Computed values

r2SCAN+rVV10 predicts that Y8PtTe4S3 (space group R-3m) has a density of electronic states at ε_F of 0.39 per eV per atom.

rMS-RPBEl gives Cr3Ir (space group Pm-3n) a V/N of 12 Å³/atom. In experiments on it, the volume is 12.71 Å³/atom (diffraction).

r2SCAN+U predicts that BaCu2Ge2O7 (space group Pnma) has a maximum sphere-projected spin moment of 0.68 μB, a mean spin splitting ⟨ΔE_s⟩ of the filled bands (topmost 1 eV) of 0.004 eV, an average spin splitting in the lowest 1 eV of unoccupied states of 0.002 eV and an energy change from the most favourable altermagnetic order to the most favourable competing order of 0.2 meV per magnetic atom.

r²SCAN gives VFeAu (space group I4mm) a reflectivity at 450 nm of 51 %, a reflectivity at 550 nm of 59 %, a reflectivity at 633 nm of 57 % and a reflectivity at 650 nm of 56 %.

HSE06 + spin-orbit coupling predicts that electrons in the conduction band of Zn3BeO4 (space group Pmn2_1) has a S (600 K, doping 1e+18 cm⁻³) of -438 μV/K, a S (600 K, doping 1e+19 cm⁻³) of -245 μV/K and a S (600 K, doping 1e+20 cm⁻³) of -88 μV/K.

r2SCAN+rVV10 with HSE06 band edges gives an O-site vacancy (VO) in C20H14N2O8 (space group P-1) (site 2i at 0.41 0.41 0.39, in equilibrium with the phases into which the crystal would decompose) a defect formation energy at the valence band maximum (q = 0) of 0.60 eV.

r2SCAN+U gives Ba4Y2Fe2O11 (space group Pmc2_1) a Curie–Weiss temperature of 13 K.

r²SCAN gives NiGaGe (space group F-43m) a real permittivity ε′ at 633 nm of 3.2 and an imaginary part of the dielectric function at 633 nm of 11.

HSE06 + spin-orbit coupling predicts that electrons in MgAlO(PO4) (space group P21/c) has a S (300 K, doping 1e+18 cm⁻³) of -402 μV/K, a S (300 K, doping 1e+19 cm⁻³) of -211 μV/K and a S (300 K, doping 1e+20 cm⁻³) of -67 μV/K.

r²SCAN gives Ti5In2 (space group C2/m) an elastic modulus c11 of 178 GPa, an elastic modulus c12 of 80.7 GPa, an elastic modulus c13 of 59.2 GPa, an elastic modulus c22 of 122 GPa, an elastic modulus c23 of 98.4 GPa and an elastic modulus c33 of 151 GPa.

PBEsol+DMFT gives Mn3Al3SiGe2 (space group Fmm2) a computed E_g of 0.2 eV.

r²SCAN predicts that CaTi2O2(PO4)2 (space group Fdd2) has an electron effective mass m* of 3.60 m0.

MACE-MPA-0 (machine-learned potential) gives a Ti-on-Zr substitution (TiZr) in Zr4NbC4 (space group I4/m) (1 in 16) a substitution energy E_sub of 0.3 eV.

MACE-MPA-0 (machine-learned potential) predicts that Ti7Bi (space group I4/mmm) (remark: without LO-TO splitting) has an ω_max(Γ) of 217 1/cm.

r²SCAN predicts that Fr4Ca3H10 (space group I4/mmm) has a m*_DOS (electrons) of 1.6 m0, a CB effective density of states at room temperature of 5.1e+19 cm⁻³, a ΔE to next CB of 0.29 eV, an effective mass of holes of 1.4 m0, a density-of-states mass m_d* for holes of 3.0 m0 and a valence band effective density of states N_v at room temperature of 1.3e+20 cm⁻³.

r²SCAN gives RhZn2Ga (space group P2_1/m) a computed E_g of 0.0 eV.

r²SCAN predicts that Pt2AgIn4 (space group R-3m) has a perceptual lightness L* of 83, a CIELAB a* (+ red, − green) of -2, a CIELAB yellow-blue coordinate b* of 11 and a CIELAB chroma C* of 12.

r²SCAN gives Ag3Sn (space group Pm-3m) (remark: metallic, and in good metals electrons carry most of the heat) an electronic thermal conductivity from the Wiedemann–Franz law at room temperature of 90 W/(m·K), a Pugh's ductility index (B/G) of 3.87, a longitudinal sound velocity of 3.49 km s⁻¹, a transverse elastic wave velocity v_t of 1.53 km s⁻¹, a mean sound velocity v_m of 1.73 km s⁻¹, a Debye temperature of 193 K and a minimal lattice thermal conductivity (k_min) of 0.51 W/(m·K).

HSE06 predicts that Mg2Pt4Pd2B (101) (space group I4/mmm) (4.6 Å film) has a density of states N(E) averaged over approximately E_F ± 0.2 eV of 0.495 states/eV per atom.

r²SCAN predicts that Y2ScCBi (space group P4/mmm) has a volume-normalised absorption cross-section of a small spherical particle in water over 400–700 nm of 17 μm²/μm³ and a volume-normalised absorption cross-section of a small spherical particle in water over 700–1350 nm of 9.5 μm²/μm³.

SevenNet-0 (machine-learned potential) predicts that a Cl-on-F substitution (ClF) (6-fold site) in Cs2RbTiF6 (space group I4/m) (1 in 18) has a substitution energy E_sub of 1.9 eV.

r2SCAN+rVV10 gives a Hf-on-Zr substitution (HfZr) (16-fold site) in Zr4CuN2 (space group P2_1/m) (1 in 16) a density of states N(E) averaged over approximately E_F ± 0.4 eV of 0.459 states/eV per atom.

r²SCAN gives BaAsF5 (space group P-1) a hole effective mass m_h* at 9° from [100] of 6.3 m0, a hole effective mass m_h* at 8° from the b* axis of 14 m0 and a hole mass 6° off the ab-plane normal of 22 m0.

r2SCAN+D3(BJ) predicts that Sn2TiS2Se4 (space group P-3m1) (+1.5% biaxial strain in the (0001) plane) has a computed minimum direct energy gap of 0.456 eV.

r2SCAN+rVV10 gives Sb4Se3S3 (space group P21/m) a VB1–VB2 splitting of 0.00 eV.

r²SCAN gives Mg6Au10Zn (space group P-31m) an avg. Im ε_inter for λ from 800 to 2500 nm of 61.

HSE06 gives Sr2N2Cl (space group C2/c) a computed minimum direct band gap of 1.20 eV.

PBEsol predicts that Ag2WO4 (space group Fd-3m) has a ΔE_f of -1.2 eV per atom. As measured, Ag2WO4 (phase not stated) has a formation enthalpy of -221.2 kcal/mol, or -1.37 eV/atom (298 K).

r²SCAN gives NaLa2IrO6 (space group P2_1/c) (at 300 K) a median mean free path (MFP) of heat-conducting phonons of 28 nm, a median speed of heat-carrying phonons of 2.5 km s⁻¹ and a median phonon lifetime (heat-carrying modes) of 11 ps.

r²SCAN predicts that Sr4HgSn2 (space group R-3m) has an average QTAIM charge of Sr of 1.32 e, an average QTAIM charge of Hg of -0.83 e and an average QTAIM charge of Sn of -2.23 e.

r²SCAN predicts that K3GeO3(NH2) (space group P-1) has a H rms displacement from equilibrium along a, ⟨u_a²⟩^(1/2), at 298 K of 0.190 Å, a √⟨u_b²⟩ of H at 298 K of 0.173 Å and a root-mean-square displacement of hydrogen along the c axis at 298 K of 0.164 Å.

r2SCAN+rVV10 and r2SCAN predicts that ordered Mg0.25Cd0.75Se (space group P-43m) has an average LO phonon energy of 27 meV.